Computed values

BaGeOF<sub>4</sub> (space group Pbcm, no. 57) / DFT-r2SCAN / lattice vibrational free energy at 50 K: 57 meV/atom / lattice vibrational free energy at 100 K: 54 meV/atom / lattice vibrational free energy at 200 K: 42 meV/atom / lattice vibrational free energy at 298 K: 22 meV/atom / lattice vibrational free energy at 600 K: -78 meV/atom / lattice vibrational free energy at 1000 K: -267 meV/atom
β-Sb<sub>2</sub>O<sub>3</sub> / HSE06@PBE / computed bandgap energy: 2.79 eV [measured: optical gap 3.32 eV (taking the transition as direct, at an unstated temperature, by diffuse reflectance, on a powder)]